Simulation summary

TlAsO3 (0001) surface (#148)
functional: HSE06, as a correction to r2SCAN+rVV10
surface ionisation energy by HSE06: 5.45 eV
surface electron affinity by HSE06: 2.02 eV

C26H24N2NiO2S4 (P-1)
functional: r2SCAN+rVV10
elastic constant (C45): 1.0 GPa
elastic constant (C46): 0.7 GPa
elastic constant (C56): -2.2 GPa

ordered Ta3Al0.5Ga0.5 (#38)
functional: LDA
remark: doubtful: it includes the strain energy of another functional's geometry
energy of formation: -0.13 eV/atom

Ba2HgS3 (#62)
functional: HSE06
calculated least direct gap: 2.37 eV
calculated band gap with spin-orbit coupling: 2.34 eV
calculated least direct gap with spin-orbit coupling: 2.34 eV

Ag2IrBr6 (#162)
functional: r2SCAN+rVV10
states at Fermi level with spin-orbit coupling: 0.90 per eV per atom

MnNi2Ir (#119)
functional: r2SCAN
log moment slope with log volume: 1.08
hydrostatic bulk modulus: 213 GPa

Ni5CuAl6 (#65)
functional: r2SCAN
mean interband ε2 from 800 to 2500 nm: 11

BaLaZnNbO6 (#1), [001] axis strained uniaxially by -3%
functional: MACE-MPA-0 (machine-learned potential)
volume: 13.8 Å³/atom

orthorhombic I (Cmce)
functional: PBEsol
volume: 39.7 Å³/atom
measured: volume = 41.15 Å³/atom (100 K, diffraction)

Ti6VIn (#166)
functional: r2SCAN
reflectance (450 nm): 49 %
reflectance (550 nm): 50 %
reflectance (633 nm): 51 %
reflectance (650 nm): 51 %

Ti3AlC (#166), Cr replacing Al (Cr_Al), 1 of 7 replaced
functional: r2SCAN
lattice constant a: 5.886 Å
lattice constant c: 7.212 Å
mean distance from the doped site to its 12 nearest neighbours: 2.878 Å
change in volume per atom: -0.293 %

Gd3Rb2TlS6 (C2/m)
functional: PET-OMat-S (machine-learned potential)
shear modulus (Hill average): 25.46 GPa
Young's modulus (Hill average): 63.45 GPa
highest zone-centre vibration of the computed cell: 254.2 cm⁻¹
energy of mixing from GdTlS2 and GdRbS2 in the R-3m structure: -3.324 meV/atom
Poisson's ratio (Hill average): 0.246
longitudinal speed of sound in a polycrystal: 3.829 km/s